AsLa₄PSb₂ [P2/m] was studied in PET-OMAD-S (machine-learned potential) (remark: without LO-TO splitting), where its highest zone-center phonon frequency equals 193 cm⁻¹.
In₆PdSr [P4/mmm] was studied in r2SCAN, where its bulk modulus equals 54 GPa.
Within GW (G0W0 from r2SCAN), B₆Ba₂CaO₁₂ [R3̄] is found to have a calculated band gap of 8.17 eV. In experiments on it, the optical gap is 6.97 eV (single crystal, UV transmission cutoff).
CaO₆SbSr₂ [P2₁/c] was studied in r2SCAN, harmonic, where its top of the phonon spectrum by r2SCAN equals 690 cm⁻¹, its lowest phonon among the waves that double the cell (negative if imaginary) by r2SCAN equals 58 cm⁻¹, its ratio of the lowest phonon gap's upper edge to its lower (1 if there is no gap) by r2SCAN equals 1.29 and its harmonic heat capacity per volume at 298 K by r2SCAN equals 2.4 MJ/(m³·K).
AlPtTi₆ [Pm3̄] was studied in optPBE-vdW, where its formation energy equals -0.44 eV per atom.
Cl₅PPu₄ [C2/m] was studied in r2SCAN+rVV10, where its net magnetic moment equals 0.00 μB per atom.
Within r2SCAN, GeLi₂PbSe₄ [Cm] is found to have a field gradient Vzz (Ge) of 1.13 ×10²¹ V/m², a field gradient's asymmetry (Ge) of 0.44, a quadrupole coupling size (Ge) of 5.37 MHz and a highest NQR line (Ge) of 0.880 MHz.
Within r2SCAN, Ga₃Ti [Pm3̄m] is found to have a volume of 15.4 Å³ per atom. Experiment gives Ga3Ti (I4/mmm) a volume of 15.75 Å³/atom (diffraction).
AgNp₂O₉Rb₃ [P3̄m1] was studied in r2SCAN, where its calculated band gap equals 0.55 eV.
Sr3Pd [Cmcm] was studied in r2SCAN+rVV10, where its states at the Fermi level equals 0.46 per eV per atom.
Ba2Cu2US5 [C2/m] was studied in HSE06, where its electronic permittivity equals 6.05, its refractive index equals 2.46, its birefringence equals 0.220, its reflectance below the gap equals 0.178 and its electronic polarisability equals 35.1 Å³ per formula unit.
Within r2SCAN shifted to the HSE06 gap, AgHgVO4 [C2] is found to have a refractive index at long wavelengths of 2.20, an electronic permittivity of 4.84, a refractive index at 589 nm of 2.29, a birefringence at long wavelengths of 0.142, a birefringence at 589 nm of 0.168 and a Abbe number of 16.
Within r2SCAN+rVV10, C21H15NS2 [P-1] is found to have an energy above hull of 193 meV/atom, a cohesive energy of 5.29 eV/atom and a density of 1.42 g/cm³.
Within r2SCAN, marcasite-type RuTe₂ [Pnnm] is found to have a volume of 23.1 Å³ per atom. When it is measured, the volume is 22.66 Å³/atom (diffraction).
the P4̄m2 CdZnTe₂(112) [zincblende (110)]/Ia3̄ Y₂O₃(110) interface was studied in r2SCAN+rVV10, where its work of separation equals 0.56 J/m², its shortest distance across equals 1.97 Å and its interface dipole equals 1.75 eV.
Within r2SCAN+U+rVV10, Br₁₃Mo₆Na [P1̄] is found to have a field gradient Vzz (Na) of -0.49 ×10²¹ V/m², a field gradient's asymmetry (Na) of 0.91, a quadrupole coupling size (Na) of 1.24 MHz and a highest NQR line (Na) of 0.698 MHz.
Within r2SCAN, SrScPt2 [R-3m] is found to have a mean Bader basin volume (Sr) of 19.4 Å³, a mean Bader basin volume (Sc) of 11.6 Å³ and a mean Bader basin volume (Pt) of 31.9 Å³.
PdRaSi (110) [P2₁3] was studied in PBEsol, where its surface energy equals 0.84 J/m².
Within r2SCAN, Se₈V₅ [C2/m] is found to have a bulk over shear modulus of 1.48, a longitudinal sound speed of 4.65 km/s, a transverse sound speed of 2.78 km/s, a mean sound speed of 3.07 km/s, a Debye temperature of 336 K and a minimum lattice thermal conductivity of 0.76 W/(m K).
Mn₃Po₄Tc [Pban] was studied in r2SCAN+rVV10, where its density equals 7.71 g/cm³, its energy above competing phases equals 178 meV/atom and its cohesive energy equals 3.43 eV/atom.
Al₃AsInN₃ [R3m] was studied in SCAN, where its density of states within about 0.2 eV of the Fermi level equals 0.117 states/eV per atom.
Within r2SCAN, AlIr₃La₂ [R3̄m] is found to have a shear modulus of 51.2 GPa, a Young's modulus of 138 GPa, a Poisson ratio of 0.35, a density of 12.7 g/cm³, a hydrostatic bulk modulus of 148 GPa and a universal anisotropy index of 1.6.
GaMn₅S₈ [F4̄3m] was studied in r2SCAN, where its interband ε2 (3 eV) equals 7.8 and its interband ε2 (5 eV) equals 7.3.
CeEuCo4Si4 [P4/mmm] was studied in r2SCAN, where its permittivity at 633 nm (ε1) equals -1.1 and its permittivity at 633 nm (ε2) equals 15.
Within r2SCAN, Ce₂PPt₈ [Amm2] is found to have an electrons per atom (filled shells, P 3p) of 3.4 and a band centre from the Fermi level (filled shells, P 3p) of -5.76 eV.
Within r2SCAN, the 4H-SiC(0001̄)–TiZn₂ interface is found to have an interface energy of 1.24 J/m².
Within r2SCAN + SOC, AlCuSeTe [I2₁2₁2₁] (remark: The undoped crystal's own electrons and holes change the coefficient by 10 μV/K or more up to 10¹⁸ per cm³ at 900 K, and the second set's often at heavier doping and lower temperature too. Those values hang on the gap, and on giving electrons and holes the same relaxation time. r2SCAN usually makes a gap too narrow. HSE06 gives these bands a gap of 1.70 eV) is found to have a undoped conductivity over relaxation time (600 K) of 7.8e-05 ×10¹⁸ per Ω m s and a undoped conductivity over relaxation time (900 K) of 0.0059 ×10¹⁸ per Ω m s.
Within r2SCAN+U, CaFeO₁₄P₄V [P1] is found to have an energy above hull of 19 meV/atom and a density of 3.12 g/cm³.
The (10-2) surface of AlSiO3(OH) [P21/c] (ending in O over O and SiH, from the bulk band edges) was studied in HSE06, where its surface electron affinity equals 1.38 eV.
Within r2SCAN, A-site-ordered perovskite Cr₄Cu₃LaO₁₂ is found to have a volume of 9.7 Å³ per atom.
Within r2SCAN, V12Sn3P [Pmmm] is found to have an electrons per atom (filled shells, P 3p) of 3.8 and a band centre from the Fermi level (filled shells, P 3p) of -4.80 eV.
Within r2SCAN, Ba₂O₄Rh (110) [I4/mmm] (top layer a half-occupied layer of O, then Ba₂RhO₂) is found to have a tensile surface stress averaged over directions of 0.4 N/m.